Simulation summary

Compound & Functional & Remark & Maximum zone-center phonon frequency (no LO-TO splitting) [cm⁻¹] & experiment \\
\hline
rock-salt MnO & PBE0 & without LO-TO splitting & 247 & highest zone-centre phonon = 267 cm⁻¹ (295 K, infrared reflectivity) \\